First-principles data

We ran MACE-MPA-0 (machine-learned potential) on monoclinic NaAuS2 [No. 12] and found that its lowest optical phonon at the zone centre (negative if imaginary) is 61.58 cm⁻¹.

We ran r2SCAN on rhombohedral GaAl2Ge [No. 160] and found that its electrons per atom (filled shells, Ga 4s) is 1.1, its band centre from the Fermi level (filled shells, Ga 4s) is -6.39 eV, its electrons per atom (filled shells, Ga 4p) is 2.3, its band centre from the Fermi level (filled shells, Ga 4p) is -3.68 eV, its electrons per atom (filled shells, Al 3p) is 1.8 and its band centre from the Fermi level (filled shells, Al 3p) is -4.67 eV.

We ran HSE06 on monoclinic C12N2F10 [No. 15] and found that its calculated least direct gap is 2.91 eV and its calculated band gap with spin-orbit coupling is 2.83 eV.

When Y4Ge3Si [Pmm2] is calculated with r2SCAN, the nearest neighbours (Ge–Si) is 2.60 Å, the nearest neighbours (Ge–Ge) is 2.66 Å and the nearest neighbours (Y–Ge) is 2.96 Å.

We ran HSE06 on triclinic TlTiSn2Cl8 [No. 2] and found that its calculated band gap is 2.63 eV.

When monoclinic IrH2Br6 [No. 15] is calculated with r2SCAN+rVV10, the mean spins with what they induce (Ir) is 1 μB.

We ran r2SCAN on orthorhombic argentic fluoride [No. 64] and found that its distance to the next valence band of its spin is 0.57 eV.

We ran r2SCAN+rVV10 on ThH2-structured Pt2Si (100) covered by Pd (001) and found that its work of separation is 3.56 J/m², its work of adhesion (at most twice the metal's surface energy) is 3.56 J/m², its contact angle is 46 degrees and its spacing is 1.92 Å.

We ran HSE06 with spin–orbit coupling on electron carriers in monoclinic V2MoO8 [No. 12] and found that its Seebeck coefficient at 300 K (doping 1e+18 per cm³) is -416 μV/K, its Seebeck coefficient at 300 K (doping 1e+19 per cm³) is -218 μV/K and its Seebeck coefficient at 300 K (doping 1e+20 per cm³) is -49 μV/K.

When substitutional P on the S site (site 3 of 5) in monoclinic Cd5ZnS5Te [No. 8] (1 out of 15) is calculated with r2SCAN, the calculated widest gap near the Fermi level is 1.035 eV and the calculated gap between filled and empty levels is 0.000 eV.

When Ag2ZnSnS4 [I-4] (at 4 GPa) is calculated with HSE06, the calculated band gap is 1.76 eV.

When orthorhombic PdPtGe2 [No. 31] is calculated with r2SCAN, the nearest neighbours (Pd–Ge) is 2.48 Å and the nearest neighbours (Pt–Ge) is 2.49 Å.

When 15R-SiC [R3m] is calculated with vdW-DF-C09, the volume is 10.6 Å³/atom. Experimentally, SiC (P3m1) has a volume of 10.34 Å³/atom (diffraction).

We ran r2SCAN on orthorhombic LaTiSe3 [No. 62] and found that its mean Bader basin volume (La) is 21.3 Å³, its mean Bader basin volume (Ti) is 10.8 Å³ and its mean Bader basin volume (Se) is 28.6 Å³.

We ran r2SCAN on SrRhZn3 [P4/nmm] and found that its bulk modulus is 62 GPa.

When monoclinic K2Au2NpSe4 [No. 12] is calculated with r2SCAN+rVV10, the electron density of states mass is 4.6 m_e, the effective density of conduction states at 300 K is 2.5e+20 per cm³, the distance to the next conduction band of its spin is 0.03 eV, the hole mass is 0.93 m_e, the hole density of states mass is 2.2 m_e and the effective density of valence states at 300 K is 8.1e+19 per cm³.

We ran LDA on the (0001) surface plane of rhombohedral Pd3NiSb8 [No. 148] (3.7-Å-thick slab) and found that its calculated band gap is 0.00 eV.

When orthorhombic Ca3Mg9Pd2 [No. 71] is calculated with r2SCAN, the width of hyperbolic range is 0.00 eV and the mean interband ε2 from 800 to 2500 nm is 36.

When Sc3In2AlN6 [Amm2] is calculated with SevenNet-l3i5 (machine-learned potential), the lowest optical phonon at the zone centre (negative if imaginary) is -170.8 cm⁻¹.

When amorphous Co76P17Zr7 is calculated with r2SCAN (remark: a learned potential made the glass), the density is 8.05 g/cm³.

We ran r2SCAN with spin–orbit coupling on electron carriers in orthorhombic BaCaGe [No. 62] (remark: The undoped crystal's own electrons and holes change the coefficient by 10 μV/K or more up to 10¹⁸ per cm³ at 600 K and up to 10¹⁹ at 900 K, and the second set's often at heavier doping and lower temperature too. Those values hang on the gap, and on giving electrons and holes the same relaxation time. r2SCAN usually makes a gap too narrow. HSE06 gives these bands a gap of 0.68 eV) and found that its Seebeck coefficient at 600 K (doping 1e+18 per cm³) is -374 μV/K, its Seebeck coefficient at 600 K (doping 1e+19 per cm³) is -277 μV/K, its Seebeck coefficient at 600 K (doping 1e+20 per cm³) is -126 μV/K and its Seebeck coefficient at 600 K (doping 1e+21 per cm³) is -61 μV/K.

When a-Al20.6Si19.8O37.5N22 is calculated with r2SCAN+rVV10 (remark: a learned potential made the glass), the harmonic heat capacity (100 K) is 0.209 J/(g K), the harmonic heat capacity (150 K) is 0.373 J/(g K), the harmonic heat capacity (200 K) is 0.518 J/(g K), the harmonic heat capacity (250 K) is 0.642 J/(g K), the harmonic heat capacity (300 K) is 0.743 J/(g K) and the harmonic heat capacity (400 K) is 0.891 J/(g K).

When monoclinic Al72PoO71N24 [No. 8] is calculated with HSE06, the calculated band gap is 3.09 eV.

When trigonal Sr2Bi2Se5 [No. 164] is calculated with r2SCAN+rVV10, the vibrational free energy (50 K) is 19 meV/atom, the vibrational free energy (100 K) is 13 meV/atom, the vibrational free energy (200 K) is -15 meV/atom, the vibrational free energy (298 K) is -54 meV/atom, the vibrational free energy (600 K) is -220 meV/atom and the vibrational free energy (1000 K) is -499 meV/atom.

We ran r2SCAN+rVV10 on monoclinic NiPdS4 [No. 15] and found that its interband ε2 (3 eV) is 12 and its interband ε2 (5 eV) is 5.0.

We ran r2SCAN on trigonal Mn4Si3 [No. 162] and found that its largest atomic moment is 2.89 μB, its magnetisation is 1.41 T, its size of the spin polarisation at Fermi level is 40 % and its lead of parallel spins over the best other order is 63 meV per magnetic atom.

When hexagonal Zr2S [No. 194] (uniaxial strain ∥ [0001]: +1.5%) is calculated with WC, the calculated band gap is 0.00 eV.

We ran HSE06 on trigonal Hg2W3MoSe6S2 [No. 164] and found that its calculated band gap is 0.67 eV.

When orthorhombic TaNiTe5 [No. 63] is calculated with r2SCAN+rVV10, the rms displacement along one axis at 298 K (Ni) is 0.093 Å, the rms displacement along one axis at 298 K (Ta) is 0.080 Å and the rms displacement along one axis at 298 K (Te) is 0.096 Å.

When tetragonal Ca2NiPd3Sn4 [No. 115] is calculated with r2SCAN, the states at the Fermi level is 0.47 per eV per atom.

We ran r2SCAN on orthorhombic Cs(NH3)NH2 [No. 62] and found that its strongest infrared line is 3190 cm-1, its strongest infrared line's intensity is 1306 km/mol, its total infrared intensity is 3017 km/mol and its highest polar longitudinal frequency is 3490 cm-1.

We ran r2SCAN+U on monoclinic AgFeF5 [No. 15] and found that its electron density of states mass is 12 m_e, its effective density of conduction states at 300 K is 1e+21 per cm³, its distance to the next conduction band of its spin is 1.71 eV, its hole mass is 2.2 m_e, its hole density of states mass is 2.6 m_e and its effective density of valence states at 300 K is 1.1e+20 per cm³.